Calculated properties

Tl<sub>3</sub>InSb<sub>2</sub>Se<sub>6</sub> (C2/m) by r2SCAN+rVV10 → theoretical least direct gap 0.75 eV, theoretical band gap with spin-orbit coupling 0.56 eV
RhCuZnGa (F-43m) by r2SCAN meta-GGA → plasma frequency 7.73 eV, rms Fermi velocity 8.81 ×10⁵ m/s, resistivity times mean free path 7.55 ×10⁻¹⁶ Ω m²
ordered ZnSiAs<sub>1.5</sub>P<sub>0.5</sub> (C2) by HSE06 hybrid DFT → theoretical least direct gap 1.80 eV, density 4.38 g/cm³, energy above competing phases 4 meV/atom
Fm-3m MgO(100) on P-3m1 MgBe2N2(0001), fit 2 by r2SCAN+rVV10 with HSE06 band edges → valence offset (film less substrate) -2.49 eV, conduction offset (film less substrate) -1.22 eV
palmierite-type Ba3Nb2O8 (R-3m) by r2SCAN0 → magnetic moment 0.00 μB per atom
Au<sub>8</sub>AlSn<sub>2</sub> (C2/m) by r2SCAN meta-GGA → resistivity times mean free path along worst axis 16.1 ×10⁻¹⁶ Ω m²
CrPt<sub>5</sub> (P4/mmm), -1% biaxial strain in the (001) plane by r2SCAN meta-GGA → magnetic moment 0.40 μB per atom
LaYScAlO<sub>6</sub> (R3), -0.8% biaxial strain in the (0001) plane by DFT (PBEsol) → strain normal to the (0001) plane 0.602 %
CuInGeS4 (I-4), at 300 K by r2SCAN meta-GGA → lattice thermal conductivity (a) 6.5 W/(m K), lattice thermal conductivity (b) 6.5 W/(m K), lattice thermal conductivity (c) 10 W/(m K)
Ba<sub>2</sub>GeAs<sub>2</sub> (P2<sub>1</sub>/c), oxygen atom occupying an arsenic lattice site, site 4e at 0.24 0.6 0.66 by r2SCAN+rVV10 with HSE06 band edges → transition level above valence band (+1/-1) 0.40 eV, transition level below conduction band (+1/-1) 0.52 eV
SrPdF<sub>6</sub> (Fm-3m), +1% biaxial strain in the (001) plane by r2SCAN meta-GGA → lowest optical phonon at the zone centre (negative if imaginary) -26.96 cm⁻¹, mean electronic relative permittivity 2.151, long-wavelength refractive index (mean over directions) 1.467, birefringence (extraordinary less ordinary index) 0.001
NbIr<sub>3</sub>(100)/Au(111) stack, coincidence cell 2 by r2SCAN+rVV10 → work of separation 3.79 J/m², shortest distance across 2.82 Å, contact potential -0.175 eV
Ni<sub>3</sub>PdSi<sub>4</sub> (P2<sub>1</sub>/m), at 300 K by r2SCAN meta-GGA (remark: metallic, and in good metals electrons carry most of the heat; the lattice part leaves out scattering by electrons, so may be too high) → electronic thermal conductivity by Wiedemann Franz at 300 K 52 W/(m K), lattice thermal conductivity 6.2 W/(m K), isotopically pure lattice thermal conductivity 6.3 W/(m K), lattice thermal conductivity in 100 nm grains 4.0 W/(m K), lattice thermal diffusivity 2.1 mm²/s, isochoric heat capacity 2.88 MJ/(m³ K), heat capacity weighted anharmonic linewidth percent of frequency 1.4
TlPu<sub>2</sub>Cl<sub>6</sub> (C2/m) by r2SCAN+U → mean Bader basin volume (Tl) 34.6 Å³, mean Bader basin volume (Pu) 22.5 Å³, mean Bader basin volume (Cl) 36.4 Å³
Zr<sub>2</sub>PSe<sub>2</sub> (R-3m) by r2SCAN+rVV10 → width of hyperbolic range 0.29 eV, mean interband ε2 from 800 to 2500 nm 8.0
Cu2TiS3 (P21/m) by r2SCAN+rVV10 → mean Bader charge (Cu) 0.45 e, mean Bader charge (Ti) 1.73 e, mean Bader charge (S) -0.87 e
VNi<sub>4</sub>Ga<sub>3</sub> (P4/mmm) by r2SCAN meta-GGA → bulk modulus 181 GPa
ScRh3 (Pm-3m) by r2SCAN meta-GGA → interband ε2 (3 eV) 14, interband ε2 (5 eV) 9.1
NaCl-type LaN, at 6 GPa by revTPSS → volume 17.7 Å³ per atom; vs measured: LaN (Fm-3m) at ambient pressure: volume = 18.30 Å³/atom (diffraction)
CoAg (P4/nmm) by DFT (PBEsol) → density 10.17 g/cm³, mean distance to the nearest neighbour 2.528 Å, lattice constant a 2.731 Å, lattice constant c 7.308 Å, mean distance from the Ag site to its 12 nearest neighbours 2.784 Å
Li<sub>3</sub>TaO<sub>4</sub>(001)/monoclinic Ga<sub>2</sub>O<sub>3</sub>(100) stack by r2SCAN+rVV10 → work of separation 1.80 J/m², shortest distance across 1.94 Å, interface dipole -0.38 eV
Ca<sub>3</sub>AtCl<sub>5</sub> (Cmmm) by r2SCAN+rVV10 → formation energy -2.55 eV per atom
Nb<sub>5</sub>Mo (Cmmm) by r2SCAN meta-GGA → formation energy -0.04 eV per atom
Ca<sub>3</sub>LaSi<sub>4</sub> (Pmm2) by r2SCAN, with independent particles → film's extinction coefficient k at 365 nm 2.42, film's refractive index n at 365 nm 2.95
BaCo4InO7 (P1) by r2SCAN+U → mean Bader basin volume (Ba) 24.0 Å³, mean Bader basin volume (Co) 10.4 Å³, mean Bader basin volume (In) 11.7 Å³, mean Bader basin volume (O) 13.3 Å³
Hg<sub>3</sub>TeS<sub>2</sub> (C2) by r2SCAN+rVV10 → electron effective mass 0.52 electron masses
V2TiSi2C5 (P3m1), +0.5% biaxial strain in the (0001) plane by r2SCAN meta-GGA → lattice constant a 3.166 Å, lattice constant c 13.13 Å, density 3.874 g/cm³, mean distance to the nearest neighbour 1.917 Å, shortest distance from C to its first shell of neighbours 1.859 Å, longest distance from C to its first shell of neighbours 2.098 Å
Hf<sub>3</sub>Zr<sub>3</sub>FeSn<sub>2</sub> (P-62m) by r2SCAN meta-GGA → states at Fermi level with spin-orbit coupling 0.82 per eV per atom
ZrPtGe (Pnma), P in dilute solid solution by r2SCAN meta-GGA (remark: it replaces Ge; with a chemical potential of -0.78 eV for the replaced atom) → heat of solution from its element -1.16 eV
SmTl<sub>3</sub> (Pm-3m) by r2SCAN meta-GGA → formation energy -0.37 eV per atom; vs measured: formation enthalpy = -0.411 eV/atom (AuCu3 type, 298 K, DTA)
Pr<sub>3</sub>WO<sub>6</sub>(BO<sub>3</sub>) (P6<sub>3</sub>), neutral tungsten-site vacancy, W-rich by r2SCAN meta-GGA → change of net moment without 4f moments 0.0 μB
LaCu2In (Fm-3m), (100) surface, ending in half a plane of Cu over LaIn by r2SCAN meta-GGA → outer atoms move out from slab middle (Cu) 0.20 Å